Calculated properties

Compound, Symmetry, Case, Method, Remark, Result, experimental value
Mg1 Pb4 S5, R-3m, at p = 1 GPa, HSE06, -, lattice constant a 4.078 Å; lattice constant c 50.69 Å; density 6.915 g/cm³; mean distance to the nearest neighbour 2.872 Å; shortest distance from Mg to its first shell of neighbours 2.712 Å; longest distance from Mg to its first shell of neighbours 2.712 Å, -
C2 Ca1 Ni1, Amm2, -, PET-OMAD-S (machine-learned potential), -, shear modulus (Hill average) 74.22 GPa; Young's modulus (Hill average) 185.3 GPa; Poisson's ratio (Hill average) 0.248; longitudinal speed of sound in a polycrystal 7.298 km/s; transverse speed of sound in a polycrystal 4.224 km/s; elastic Debye temperature 605.4 K, -
Ga3 Pt1 Ru2, P4/mmm, -, PBEsol, -, lowest optical phonon at the zone centre (negative if imaginary) 56.25 cm⁻¹, -
2H-MoS2, -, p-type carriers, PBEsol on HSE06 bands, -, drift mobility at 300 K (a) 500 cm²/(V s); drift mobility at 300 K (c) 240 cm²/(V s), -
Sr2BiIn3O8, R3m, -, r2SCAN, -, "rms displacement at 298 K (Sr, c) 0.085 Å; rms displacement at 298 K (Sr, perpendicular to c) 0.091 Å; rms displacement at 298 K (Bi, c) 0.085 Å; rms displacement at 298 K (Bi, perpendicular to c) 0.086 Å; rms displacement at 298 K (In, c) 0.088 Å; rms displacement at 298 K (In, perpendicular to c) 0.077 Å", -
Ga1 Hf4 Si1, P4/mcc, -, r2SCAN, -, absorption of a small sphere in water (400 to 700 nm) 15 μm²/μm³; absorption of a small sphere in water (700 to 1350 nm) 6.0 μm²/μm³, -
HfPd7Au4, P-1, -, r2SCAN, -, "electrons per atom (filled shells, Hf 5d) 2.6; band centre from the Fermi level (filled shells, Hf 5d) -3.56 eV; electrons per atom (filled shells, Pd 4d) 9.4; band centre from the Fermi level (filled shells, Pd 4d) -2.65 eV; electrons per atom (filled shells, Au 5d) 9.7; band centre from the Fermi level (filled shells, Au 5d) -4.41 eV", -
Cr5 Se8 Sr1, Cm, -, r2SCAN, -, field gradient Vzz (Sr) -3.79 ×10²¹ V/m²; field gradient's asymmetry (Sr) 0.17; quadrupole coupling size (Sr) 27.9 MHz; highest NQR line (Sr) 4.64 MHz, -
Ba1 P4 Th2 Zn1, Cmcm, -, r2SCAN+rVV10, -, field gradient Vzz (Ba) 1.83 ×10²¹ V/m²; field gradient's asymmetry (Ba) 0.14; quadrupole coupling size (Ba) 10.5 MHz; highest NQR line (Ba) 5.25 MHz; field gradient Vzz (Th) 6.08 ×10²¹ V/m²; field gradient's asymmetry (Th) 0.44, -
MgZrIrCo, P42/mmc, -, TASK, -, density of states within about 0.4 eV of the Fermi level 0.327 states/eV per atom, -
C3 Ta2 Zr1, Immm, -, r2SCAN, -, reflectance (450 nm) 26 %; reflectance (550 nm) 30 %; reflectance (633 nm) 51 %; reflectance (650 nm) 55 %, -
a-Co60Al19Si7B14 (at.%), -, -, r2SCAN, a learned potential made the glass, density 6.85 g/cm³, -
Ac1 Al3 O7 Sr1, Cmm2, -, r2SCAN, -, energy above hull 0.0 meV/atom; cohesive energy 6.44 eV/atom; density 5.02 g/cm³; formation energy with spin-orbit coupling -3.445 eV/atom, -
ordered Sc2SbTe0.5Se0.5, P2/m, -, r2SCAN, -, bulk modulus 71 GPa, -
Na5 Np1 O6, C2/m, -, r2SCAN, -, "rms displacement at 298 K (Na, a) 0.138 Å; rms displacement at 298 K (Na, b) 0.105 Å; rms displacement at 298 K (Na, c) 0.138 Å; rms displacement at 298 K (Np, a) 0.068 Å; rms displacement at 298 K (Np, b) 0.066 Å; rms displacement at 298 K (Np, c) 0.071 Å", -
Mn, Fm-3m, at p = 10 GPa, LDA, -, volume 10 Å³ per atom, "Mn (I-43m) at ambient pressure: volume 12.21 Å³/atom (298 K, diffraction)"
Al1 B6 O18 Sc1 Sr6, R-3, "N-on-O substitution (N(O)), Wyckoff position 18f (0.03, 0.88, 0.14)", r2SCAN with HSE06 band edges, -, zero phonon line (electron capture at charge 0) 4.04 eV; relaxation energy (electron capture at charge 0) 1.23 eV; mean phonon energy (electron capture at charge 0) 84 meV; emission peak if radiative (electron capture at charge 0) 2.80 eV; emission width at 300 K (electron capture at charge 0) 0.79 eV, -
Au1 Y2, Pnma, -, r2SCAN, -, phonon energy below which half of the resistivity at 77 K lies 9.1 meV, -
TaNb2VTe8, P-1, -, r2SCAN, the magnetic order is undecided, magnetic moment 0.2 μB per atom, -
ScNbIr2Bi2, Pmn21, -, r2SCAN, -, theoretical least direct gap slope with log volume -6.64 eV; hydrostatic bulk modulus 141 GPa, -
Fe4 Ga1 Mn1, P-1, -, r2SCAN, -, bulk modulus 135 GPa, -
Co1 F6 Li1 Sc1, P-31c, -, r2SCAN+U, -, mean Bader basin volume (Li) 3.3 Å³; mean Bader basin volume (Co) 9.2 Å³; mean Bader basin volume (Sc) 8.1 Å³; mean Bader basin volume (F) 14.1 Å³, -
Al6 Ga2 Hf1, C2/m, -, r2SCAN, -, resistivity times mean free path along worst axis 17.0 ×10⁻¹⁶ Ω m², -
Au1 C1 Nb2, R3m, -, r2SCAN, -, resistivity times mean free path along worst axis 11.9 ×10⁻¹⁶ Ω m², -
ordered Mg0.25Cd0.75Se, P-43m, "native Se interstitial (Se(i)), Δμ at the growth limit of lowest defect ΔH_f", r2SCAN+rVV10 with HSE06 band edges, -, formation energy with Fermi level at valence band top (charge +4) 2.05 eV; formation energy with Fermi level at valence band top (charge +3) 1.50 eV; formation energy with Fermi level at valence band top (charge +2) 1.15 eV; formation energy with Fermi level at valence band top (charge +1) 1.19 eV; formation energy with Fermi level at valence band top (charge 0) 1.61 eV; formation energy with Fermi level at valence band top (charge -1) 4.24 eV, -
Be1 Mg3 S2 Se2, R3m, -, PBEsol, -, static dielectric constant 8, -
Ca1 Cu1 Sc1 Se3, P21/m, -, r2SCAN, -, electron Frohlich coupling 1.26; electron polaron binding 39 meV; electron polaron mass 0.71 m_e; hole Frohlich coupling 1.70; hole polaron binding 53 meV; hole polaron mass 1.3 m_e, -
La6Ge2PS3, C2/m, -, r2SCAN+rVV10, -, elastic constant (C46) -9.0 GPa, -
Ca1 In6 Ni4, I-42m, -, r2SCAN, -, interband ε2 (0.5 eV) 29; interband ε2 (0.75 eV) 25; interband ε2 (1 eV) 26; interband ε2 (1.25 eV) 33; interband ε2 (1.5 eV) 26; interband ε2 (2 eV) 28, -
Al1 Pd6 Y1, P4/mmm, -, r2SCAN, -, interband ε2 (0.5 eV) 36; interband ε2 (0.75 eV) 38; interband ε2 (1 eV) 28; interband ε2 (1.25 eV) 27; interband ε2 (1.5 eV) 24; interband ε2 (2 eV) 27, -
Mo1 Pt14 Zn1, P4/mmm, -, r2SCAN, -, colour CIELAB (L*) 89; colour CIELAB (a*) 0.00; colour CIELAB (b*) 2; colour CIELAB (C*) 2, -
Br6 Na3 Sm1, R-3, p-type carriers, HSE06, -, Seebeck coefficient at 900 K (doping 1e+18 per cm³) 853 μV/K; Seebeck coefficient at 900 K (doping 1e+19 per cm³) 655 μV/K; Seebeck coefficient at 900 K (doping 1e+20 per cm³) 457 μV/K; Seebeck coefficient at 900 K (doping 1e+21 per cm³) 260 μV/K, -